Calculated properties

At the r²SCAN+rVV10 level, Rb$_2$Cd$_2$Po$_2$S (#12) shows a theoretical smallest direct gap of 1.38 eV and a theoretical E$_g$^SOC of 0.86 eV. According to hybrid DFT (HSE06), ZrSnSeS$_3$ (#31) has a theoretical smallest direct gap of 1.32 eV, a theoretical E$_g$^SOC of 0.76 eV and a theoretical lowest direct bandgap including spin-orbit interaction of 1.28 eV. According to GW (G₀W₀@r²SCAN), chalcopyrite zinc silicon arsenide has a theoretical smallest direct gap of 1.93 eV, a spectral weight of the quasiparticle peak at the VBM of 0.78, a quasiparticle weight at the conduction band minimum of 0.80, a theoretical E$_g$^SOC of 1.87 eV and a theoretical lowest direct bandgap including spin-orbit interaction of 1.87 eV. Experimentally, it has a smallest direct gap of 2.12 eV (chalcopyrite, 300 K, A transition, pseudodirect material) and a band gap of 1.7 eV (chalcopyrite, 298 K). According to hybrid DFT (HSE06), EuIn$_2$Se$_2$S$_2$ (#66) has a theoretical smallest direct gap of 1.75 eV. According to hybrid DFT (HSE06), KSiAsTe (#29) has a theoretical smallest direct gap of 2.40 eV and a theoretical E$_g$^SOC of 1.87 eV. According to B3LYP, SbSBr (Pnma) (remark: it relaxed far from the starting structure) has a theoretical smallest direct gap of 2.74 eV. In experiments on SbSBr (Pnma), the band gap is 2.22 eV. According to hybrid DFT (HSE06), V$_4$O$_7$F$_5$ (#1) has a theoretical smallest direct gap of 2.18 eV. According to hybrid DFT (HSE06), hafnon (hafnium silicate) has a theoretical smallest direct gap of 7.63 eV.